Calculated properties

compound; space group; case; theory; remark; result; observed
a-Se₃₉As₃₂Te₂₉; -; -; r²SCAN+rVV10; a learned potential made the glass; "phonon entropy S_ph (T = 300 K) 5.41 k_B per atom; zero-point energy (ZPE) 23.0 meV/atom"; -
Pt₂CuSe₄; Fd3̄m; -; r2SCAN meta-GGA; -; "ΔE_hull 45 meV/atom; cohesive energy (E_coh) 3.98 eV atom⁻¹; electronic DOS g(E_F) 0.58 per eV per atom; γ_band 9.59 mJ/(mol K²); volumetric mass density 8.88 g cm⁻³; formation energy with SOC -0.343 eV atom⁻¹"; -
PdIr₅W₂; Amm2; -; r2SCAN meta-GGA; -; "ΔE_hull 72 meV/atom; cohesive energy (E_coh) 7.22 eV atom⁻¹; electronic DOS g(E_F) 0.56 per eV per atom; γ_band 10.56 mJ/(mol K²); volumetric mass density 20.54 g cm⁻³; formation energy with SOC -0.253 eV atom⁻¹"; -
Fe2Si; P-3m1; -; r2SCAN meta-GGA; -; "heat capacity C_p at 300 K 66.6 J/(mol K); gravimetric heat capacity (T = 300 K) 0.476 kJ/(kg K); electronic specific heat C_el 0.6 J/(mol K)"; -
Mn2CoSi3; Cmmm; -; PBEsol+DMFT; not the ground state; linear specific heat coefficient γ 42.786 mJ/(mol K²); -
Rh₂CaO₄; Pnma; -; r2SCAN meta-GGA; -; "S_vib(50 K) 3.5 J/(mol K); S_vib(100 K) 21.0 J/(mol K); S_vib(200 K) 70.0 J/(mol K); S_vib(298 K) 116.9 J/(mol K); S_vib(600 K) 220.5 J/(mol K); S_vib(1000 K) 305.2 J/(mol K)"; -
SnMgTeO₆; P3̄1c; -; r2SCAN meta-GGA; -; "constant-volume heat capacity at 50 K 18.0 J/(mol K); constant-volume heat capacity at 100 K 55.8 J/(mol K); constant-volume heat capacity at 200 K 121.5 J/(mol K); constant-volume heat capacity at 298 K 162.0 J/(mol K); constant-volume heat capacity at 600 K 205.2 J/(mol K); constant-volume heat capacity at 1000 K 216.9 J/(mol K)"; -
GaTiSi; Cmcm; [010] axis strained uniaxially by +1.6%; PBEsol+DMFT; -; linear specific heat coefficient γ 4.278 mJ/(mol K²); -
hexagonal iron monogermanide (FeGe); P6/mmm; [112̄0] axis strained uniaxially by +2.4%; PBEsol+DMFT; -; linear specific heat coefficient γ 35.64 mJ/(mol K²); FeGe (P213): Sommerfeld coefficient 10.6 mJ/(mol K²) (at low temperatures, from the heat capacity, on single crystals)
MnRh6Al5; Cmmm; -; r2SCAN meta-GGA; -; "ΔE_hull 0.0 meV/atom; cohesive energy (E_coh) 5.56 eV atom⁻¹; electronic DOS g(E_F) 0.15 per eV per atom; γ_band 4.3 mJ/(mol K²); volumetric mass density 8.38 g cm⁻³"; -
Co3PtN; Pm-3m; -1% biaxial strain in the (001) plane; PBEsol+DMFT; -; linear specific heat coefficient γ 89.35 mJ/(mol K²); -
L10 CoFe; P4/mmm; -; PBEsol+DMFT; -; linear specific heat coefficient γ 32.32 mJ/(mol K²); -
LaMg2Co; Cmcm; -; r2SCAN meta-GGA; -; "ΔE_hull 121 meV/atom; cohesive energy (E_coh) 3.01 eV atom⁻¹; electronic DOS g(E_F) 0.74 per eV per atom; γ_band 6.96 mJ/(mol K²); volumetric mass density 4.57 g cm⁻³"; -
ordered NiGe₀.₁₂₅Si₀.₈₇₅; P1̄; -; r2SCAN meta-GGA; -; "S_vib(50 K) 1.8 J/(mol K); S_vib(100 K) 10.4 J/(mol K); S_vib(200 K) 30.8 J/(mol K); S_vib(298 K) 47.2 J/(mol K); S_vib(600 K) 79.6 J/(mol K); S_vib(1000 K) 104.6 J/(mol K)"; -
Pd₃YB; P4mm; -; r2SCAN meta-GGA; -; "ΔE_hull 67 meV/atom; cohesive energy (E_coh) 5.23 eV atom⁻¹; electronic DOS g(E_F) 0.20 per eV per atom; γ_band 2.30 mJ/(mol K²); volumetric mass density 8.92 g cm⁻³"; -
FeB; Cmcm; +1.2% biaxial strain in the (001) plane; PBEsol+DMFT; -; linear specific heat coefficient γ 28.58 mJ/(mol K²); unstrained FeB (Pnma): Sommerfeld coefficient 10.33 mJ/(mol K²)